Calculated properties

1. chalcopyrite ZnSiP2 (I-42d): HSE06 hybrid DFT calculated least direct gap 1.98 eV, calculated band gap with spin-orbit coupling 1.98 eV [measured: smallest direct gap 3.03 eV (80 K, thermoreflection), band gap 2.08 eV (300 K, pseudodirect, reflectance spectra)]
2. C12H6Br4 (C2/c, monoclinic): HSE06 hybrid DFT calculated least direct gap 3.98 eV, calculated band gap with spin-orbit coupling 3.98 eV
3. ScGa3O6 (P2_1/m, monoclinic): HSE06 hybrid DFT calculated least direct gap 4.66 eV, calculated band gap with spin-orbit coupling 4.66 eV, density 5.21 g/cm³, energy above competing phases 6 meV/atom
4. Tl2Te (P-3m1): HSE06+D3 calculated least direct gap 0.96 eV, calculated band gap with spin-orbit coupling 0.00 eV, density 8.94 g/cm³, energy above competing phases 9 meV/atom
5. YTa3O6 (P6_3/mcm, hexagonal): HSE06 hybrid DFT calculated least direct gap 2.24 eV, calculated band gap with spin-orbit coupling 2.07 eV
6. Pd2Pt2SeS3 (P-4m2, tetragonal): HSE06 hybrid DFT calculated least direct gap 0.86 eV, calculated band gap with spin-orbit coupling 0.66 eV, calculated least direct gap with spin-orbit coupling 0.66 eV
7. barium zirconate (BaZrO3) (Imma, orthorhombic): HSE06 hybrid DFT calculated least direct gap 4.70 eV, calculated band gap with spin-orbit coupling 4.67 eV [measured: BaZrO3 (Pm-3m): band gap 4.93 eV (powder, diffuse reflectance); BaZrO3 (cubic perovskite, Pm-3m): smallest direct gap 4.86 eV (UV-visible transmittance)]
8. AcNiIrO6 (P312): HSE06 hybrid DFT calculated least direct gap 1.71 eV
9. MnIn2F6 (P-1, triclinic): r²SCAN+U calculated least direct gap 2.91 eV
10. CuAuCl4 (C2/c, monoclinic): HSE06 hybrid DFT calculated least direct gap 1.51 eV, calculated band gap with spin-orbit coupling 1.52 eV, calculated least direct gap with spin-orbit coupling 1.55 eV
11. CaCO3 (P212121): r2SCAN meta-GGA calculated least direct gap 6.43 eV
12. CdGa4P4S (Cm): HSE06+D3 calculated least direct gap 2.68 eV, calculated band gap with spin-orbit coupling 2.47 eV, density 4.43 g/cm³, energy above competing phases 34 meV/atom
13. cubic barium bismuthate (Fm-3m, cubic): HSE06 hybrid DFT calculated least direct gap 1.69 eV
14. Mg2TeO5 (C2/c, monoclinic): HSE06 hybrid DFT calculated least direct gap 4.56 eV, calculated band gap with spin-orbit coupling 4.41 eV
15. CePm2PN5 (I4/mcm, tetragonal): HSE06 hybrid DFT (remark: 4f levels left out) calculated least direct gap 1.16 eV
16. PbFCl-type EuBrF (P4/nmm): HSE06 hybrid DFT calculated least direct gap 3.28 eV
17. C16H40Br6Mg4O5 (I-4, tetragonal): HSE06 hybrid DFT calculated least direct gap 6.48 eV, calculated band gap with spin-orbit coupling 6.44 eV
18. SrAg2CuF6 (P2_1/c, monoclinic): r²SCAN+U calculated least direct gap 2.23 eV
19. Cu3WO6 (Pa-3, cubic): HSE06 hybrid DFT calculated least direct gap 3.51 eV, calculated band gap with spin-orbit coupling 3.49 eV
20. Cs2GeSe2S (C2/m, monoclinic): HSE06 hybrid DFT calculated least direct gap 3.15 eV, calculated band gap with spin-orbit coupling 3.07 eV
21. defect chalcopyrite CdIn2Te4 (I-4), on the r2SCAN+rVV10 structure: QSGW with the vertex calculated least direct gap 1.94 eV [measured: smallest direct gap 1.25 eV]
22. K2GeSe3 (C2/m, monoclinic): HSE06 hybrid DFT calculated least direct gap 2.36 eV, calculated band gap with spin-orbit coupling 2.23 eV
23. Rb2HgHCl5 (Cmc2_1, orthorhombic): r²SCAN+rVV10 calculated least direct gap 3.39 eV, calculated band gap with spin-orbit coupling 3.19 eV
24. RuAsTe (P21): HSE06 hybrid DFT calculated least direct gap 1.62 eV, calculated band gap with spin-orbit coupling 1.48 eV, calculated least direct gap with spin-orbit coupling 1.60 eV